Simulation summary

[r2SCAN+rVV10 with HSE06 band edges] film of cubic Ti2C (110) on cubic BaZrO3 (110), lattice match 2 (remark: this method failed a lab check: a barrier's change between two metals on one substrate): electron barrier = 0.517 eV, hole barrier = 4.16 eV
[r2SCAN+rVV10] α-CaF2 (111)/orthorhombic SrZnO2 (001): work of separation = 1.33 J/m², shortest distance across = 2.28 Å, interface dipole = -0.194 eV
[HSE06] YScCu2O2Se2 [P4mm]: theoretical band gap = 2.19 eV
[r2SCAN] Sr2Pd3P3 [Immm], (010) surface, ending in Sr2Pd3P3 over Sr2Pd3P3: tensile surface stress averaged over directions = 1.1 N/m
[HSE06] ordered GdCuGe0.5Sn0.5 [P-6m2] (remark: without LO-TO splitting): highest zone-center phonon frequency = 223 cm-1
[r2SCAN] In4Sn4Bi [I4/mmm]: field gradient Vzz (Bi) = 10.3 ×10²¹ V/m², field gradient's asymmetry (Bi) = 0.00, quadrupole coupling size (Bi) = 106 MHz, highest NQR line (Bi) = 17.6 MHz
[r2SCAN+U] CoSnF4 [C2]: formation energy = -2.34 eV/atom
[MS2] Pb3Zr2HfO9 [P3m1] (remark: doubtful: it includes the strain energy of another functional's geometry): formation energy = -2.67 eV/atom
[r2SCAN+rVV10] Eu2SeAt2 [R-3m]: formation energy = -1.87 eV/atom
[a Pourbaix diagram (r2SCAN+U, with tabulated energies of ions and oxides)] Sr8Y3Cu8BeNb4O32 [P1], pH: 7: driving force to decompose in water at pH 7 and 1.23 V = 0.24 eV per atom, share of its atoms other than O and H that dissolve or leave as gas at pH 7 and 1.23 V = 33 %, volume of the solids with oxygen that it turns into at pH 7 and 1.23 V, over its own = 0.6
[r2SCAN] Y3Pd4Zn4 [Immm]: width of hyperbolic range = 0.00 eV, mean interband ε2 from 800 to 2500 nm = 57
[r2SCAN] LiSc3S4 [Cmmm]: volume = 17.6 Å³/atom
[r2SCAN+D3(BJ)] epsilon-InSe [P-6m2], sheet, 1 layer: cleavage energy = 0.25 J/m2
[r2SCAN] Mg3In2Sn [P4/mmm]: field gradient Vzz (In) = -4.57 ×10²¹ V/m², field gradient's asymmetry (In) = 0.00, quadrupole coupling size (In) = 85.3 MHz, highest NQR line (In) = 14.2 MHz, field gradient Vzz (Sn) = -9.45 ×10²¹ V/m², field gradient's asymmetry (Sn) = 0.00
[r2SCAN] ScMgPt2Ga4 [Amm2]: mean Bader basin volume (Sc) = 11.4 Å³, mean Bader basin volume (Mg) = 6.3 Å³, mean Bader basin volume (Pt) = 25.7 Å³, mean Bader basin volume (Ga) = 16.6 Å³
[PET-OMat-S (machine-learned potential)] CuZrGe [I4/mmm]: bulk modulus = 126 GPa
[r2SCAN+rVV10] CrB-type NiB (110)/tetragonal SrTiN2 (001): shortest distance across = 1.93 Å
[MACE-MPA-0 (machine-learned potential)] ordered GeS0.5Se0.5 [P3m1], As_Se center, 1/9 substitution (remark: doubtful: it includes the strain energy of another functional's geometry): substitution energy = 0.69 eV
[r2SCAN+rVV10] Ia-3d Y3Al5O12(110) on I-42d CuGaSe2(101): shortest distance across = 1.81 Å
[MS-PBEl] ordered Hf0.75Ti0.25O2 [I-42m]: volume = 10.9 Å³/atom
[r2SCAN] DyTa3S6 [P6322] (remark: 4f moments left out): net magnetic moment = 0.00 μB/atom
[r2SCAN] LaPu2N4 [Cmc21]: energy above hull = 0.0 meV/atom, cohesive energy = 5.65 eV/atom, density = 10.53 g/cm³, formation energy with spin-orbit coupling = -1.489 eV/atom
[r2SCAN] Zr3SnO8 [I-42m]: mean Bader basin volume (Zr) = 9.9 Å³, mean Bader basin volume (Sn) = 10.2 Å³, mean Bader basin volume (O) = 12.1 Å³
[PBEsol] LaAlY2Ag4 [P4/nmm], 2/2 superlattice: density of states within about 0.4 eV of the Fermi level = 0.716 states/eV per atom
[Boltzmann equation in PET-OMat, on a structure that the potential relaxed and DFT didn't] vanadium antimonate [P-4], temperature: 300, grain: 50: mean lattice thermal conductivity at 300 K by the Boltzmann equation in a learned potential = 13.14 W/(m K), lattice thermal conductivity in its best direction at 300 K by the Boltzmann equation in a learned potential = 14.72 W/(m K), lattice thermal conductivity in its worst direction at 300 K by the Boltzmann equation in a learned potential = 12.36 W/(m K), ratio of the best direction's lattice thermal conductivity to the worst's at 300 K by the Boltzmann equation in a learned potential = 1.19, mean lattice thermal conductivity with one isotope of each element at 300 K by the Boltzmann equation in a learned potential = 13.18 W/(m K), mean width of the phonons, as a share of their frequency, at 300 K by the Boltzmann equation in a learned potential = 0.94 %
[r2SCAN+SOC] Ba2AuP [Fm-3m]: volume = 30.6 Å³/atom
[rev-vdW-DF2] SnCdTe2 [P63mc]: formation energy = -0.17 eV/atom
[r2SCAN] FePt5Cu2 [I4/mmm]: net magnetic moment = 0.66 μB/atom
[r2SCAN] FrAl2F7 [P2/m]: formation energy = -3.68 eV/atom
[SOGGA11] Ag4In3 [I4/mmm]: volume = 21.6 Å³/atom
[r2SCAN+rVV10] (100) Sr3InO surface [Pm-3m], Sr2O termination above SrIn: work function = 2.61 eV
[r2SCAN+rVV10] PuI2 [P63mc]: electrons per atom (filled shells, Pu 6d) = 2.0, electrons per atom (filled shells, Pu 5f) = 5.7, band centre from the Fermi level (filled shells, Pu 5f) = -0.97 eV, electrons per atom (filled shells, I 5p) = 5.1, band centre from the Fermi level (filled shells, I 5p) = -4.29 eV